DFT results

Within PET-OMat-S (machine-learned potential), As<sub>2</sub>CaO<sub>6</sub> (P-31m) is found to have a mean lattice thermal conductivity at 300 K of 12.31 W/(m K), a lattice thermal conductivity across the c axis at 300 K of 15.70 W/(m K), a lattice thermal conductivity along the c axis at 300 K of 5.543 W/(m K) and a mean lattice thermal conductivity at 300 K with a single isotope of each element of 12.39 W/(m K). AsGa<sub>2</sub>P (P-4m2) (4/4 superlattice) was studied in PBEsol, where its mean lattice thermal conductivity at 300 K equals 28.05 W/(m K), its lattice thermal conductivity across the c axis at 300 K equals 31.43 W/(m K), its lattice thermal conductivity along the c axis at 300 K equals 21.31 W/(m K) and its mean lattice thermal conductivity at 300 K with a single isotope of each element equals 28.81 W/(m K). Measurements on GaP0.5As0.5 (alloy, F-43m) find a thermal conductivity of 0.14 W/(cm K), or 14 W/(m K) (polycrystal, 273 K, Te-, Se- or Si-doped, n = 2-4e18 cm-3). Within r2SCAN, Li<sub>3</sub>Se<sub>4</sub>V (P-43m) is found to have a mean lattice thermal conductivity at 300 K of 1.144 W/(m K) and a mean lattice thermal conductivity at 300 K with a single isotope of each element of 1.158 W/(m K). half-Heusler AsLiMg was studied in r2SCAN, where its mean lattice thermal conductivity at 300 K equals 11.18 W/(m K) and its mean lattice thermal conductivity at 300 K with a single isotope of each element equals 11.46 W/(m K). 3R-MoSe<sub>2</sub> (uniaxial strain ε = -1.6% along [0001]) was studied in PET-MAD-S 1.6+D3(BJ) (machine-learned potential), where its mean lattice thermal conductivity at 300 K equals 40.76 W/(m K), its lattice thermal conductivity across the c axis at 300 K equals 59.67 W/(m K), its lattice thermal conductivity along the c axis at 300 K equals 2.933 W/(m K) and its mean lattice thermal conductivity at 300 K with a single isotope of each element equals 45.33 W/(m K). In the lab, unstrained MoSe2 (P63/mmc) shows a thermal conductivity of 2.5 W/(m K) (along c, 295 K, time-domain thermoreflectance) and a thermal conductivity of 30 W/(m K) (in the basal plane, 295 K, frequency-domain magneto-optical Kerr effect).